Calculated properties

Formula & Space group & Case & Theory & Remark & Result & experimental value \\
\hline
tetragonal GdCoPb5 & P4/mmm & - & HSE06 & - & density of states within about 0.2 eV of the Fermi energy 0.464 states/eV per atom; spin polarisation in the vicinity of the Fermi level -20.35 %; maximum local spin moment 7.162 μ_B & - \\
orthorhombic SrAg2ZnGa & Imm2 & - & r2SCAN & - & width of the hyperbolic region 0.00 eV; ⟨ε2^inter⟩ (800–2500 nm) 36 & - \\
monoclinic Rh4Ir3Cu & C2/m & - & r2SCAN & - & atomic volume 13.7 Å³/atom & - \\
orthorhombic Zn2VN3 & Cmc2_1 & holmium atom occupying a zinc lattice site, in equilibrium with the phases into which the crystal would decompose & r²SCAN with HSE06 band edges & further charges may be stable & formation energy (charge +1, Fermi level at VBM) -1.06 eV; formation energy (charge 0, Fermi level at VBM) 1.25 eV & - \\
orthorhombic Au3In2Ge & Cmc2_1 & - & r2SCAN & - & width of the hyperbolic region 0.00 eV; ⟨ε2^inter⟩ (800–2500 nm) 74 & - \\
BiVO4 & Pbcn & - & r2SCAN & - & F_vib including zero-point energy at 50 K 65 meV/atom; F_vib including zero-point energy at 100 K 62 meV/atom; F_vib including zero-point energy at 200 K 50 meV/atom; F_vib including zero-point energy at 298 K 29 meV/atom; F_vib including zero-point energy at 600 K -69 meV/atom; F_vib including zero-point energy at 1000 K -254 meV/atom & - \\
tetragonal PtNi8 & I4/mmm & - & EAM (force field) & without LO-TO splitting & highest Γ-point phonon frequency 287 cm-1 & - \\
tetragonal Ca2Ga2SiO6(OH)2 & I-42m & - & r2SCAN & - & bulk modulus K 96 GPa & - \\
rhombohedral SnGeSe2 & R3m & - & HSE06+D3 & - & net magnetization 0.00 Bohr magnetons per atom & - \\
tetragonal TiTa2Ge2 & P4/mbm & - & r2SCAN & - & Vzz(Ti) -1.49 ×10²¹ V/m²; EFG asymmetry (Ti) 0.00; Ti quadrupolar coupling constant CQ (absolute value) 8.88 MHz; highest Ti NQR frequency 1.90 MHz; Vzz(Ta) 4.27 ×10²¹ V/m²; EFG asymmetry (Ta) 0.94 & - \\
monoclinic La3Ir2Ga4 & C2/m & - & r2SCAN & - & atomic volume 22.6 Å³/atom & - \\
CoPt & Pmma & - & r2SCAN & - & atomic volume 13.4 Å³/atom & CoPt (P4/mmm): volume 13.34 Å³/atom (diffraction) \\
tetragonal TaPd2Ni & P4/mmm & - & HSE06 & - & net magnetization 0.27 Bohr magnetons per atom & - \\
orthorhombic Y4Sb3Te & Pmmm & - & r2SCAN & - & phonon energy ħω below which 50% of the resistivity ρ(77 K) arises 16 meV & - \\
orthorhombic Ti3GaB4 & Pmmm & - & r2SCAN & - & ratio of absorption cross-section to particle volume for a small sphere suspended in water at wavelengths of 400 to 700 nm 13 μm²/μm³; ratio of absorption cross-section to particle volume for a small sphere suspended in water at wavelengths of 700 to 1350 nm 5.2 μm²/μm³ & - \\
monoclinic CrAgSe4 & P2/m & - & r2SCAN & - & D_calc 5.838 g cm⁻³; mean distance to the closest neighbouring atom 2.481 Å; cell length a 5.066 Å; cell length b 3.742 Å; cell length c 7.148 Å; conventional unit cell angle β 93.04 degrees & - \\
tetragonal BaRh2Si2 & I4/mmm & - & r2SCAN & - & Rh–Si nearest-neighbor distance 2.35 Å; Ba–Si nearest-neighbor distance 3.47 Å & - \\
Fr2YbCl4 & I4/mmm & - & r²SCAN+rVV10 & - & Yb–Cl nearest-neighbor distance 2.67 Å; Fr–Cl nearest-neighbor distance 3.50 Å & - \\
orthorhombic ErNiGa4 & Cmcm & - & r2SCAN & - & vF,rms 0.70 ×10⁶ m/s; electron–phonon coupling-weighted log-average phonon energy ħω_log 13 meV; coupling-weighted RMS phonon energy 15 meV; λ⟨ω²⟩ 110 meV²; phonon energy at 50% of the integrated e-ph coupling strength λ 13 meV; high-energy cut-off of the phonon spectrum 35 meV & - \\
C14 TaCo2 & P63/mmc & - & r2SCAN & - & plasma frequency 2.67 eV; √⟨v_F²⟩ 1.83 ×10⁵ m/s; electrical resistivity times electron MFP 14.0 ×10⁻¹⁶ Ω m²; lowest free-carrier plasma energy 2.63 eV; plasma frequency along the direction where it is highest 2.70 eV; best-axis ρλ 13.8 ×10⁻¹⁶ Ω m² & - \\
tetragonal Cs2UO4 & I4/mmm & diffusion of interstitial oxygen, path: the easiest that leads in all three directions & r²SCAN on a learned potential's paths & - & energy barrier for 3D migration 2.38 eV & - \\
rhombohedral CsHoS2 & R-3m & - & r²SCAN+rVV10 & 4f levels left out & ∂Eg/∂p -42.7 meV/GPa; computed volumetric deformation potential of the energy gap 2.09 eV; computed derivative of the smallest direct gap with respect to ln V 1.59 eV; bulk modulus of elasticity 48.9 GPa & - \\
tetragonal Ga4GeSb2Se & I-42m & - & r²SCAN+rVV10 & - & Vzz(Se) -3.12 ×10²¹ V/m²; EFG asymmetry (Se) 0.00 & - \\
tetragonal TiPtRu2 & P4/mmm & - & HSE06 & - & lowest zone-center optical phonon frequency (negative if imaginary) 118.4 cm-1 & - \\